Reported measurements

Q: What unit-cell volume has been measured for Rh2CuSn (L21 Heusler, Fm-3m, Z = 4, powder, 298 K)?
A: 232.2 Å³, or 14.51 Å³ per atom.

Q: What unit-cell volume has been measured for YbB2Ru3 (P6/mmm, 6 atoms per cell, diffraction)?
A: 77.36 Å³, or 12.89 Å³ per atom.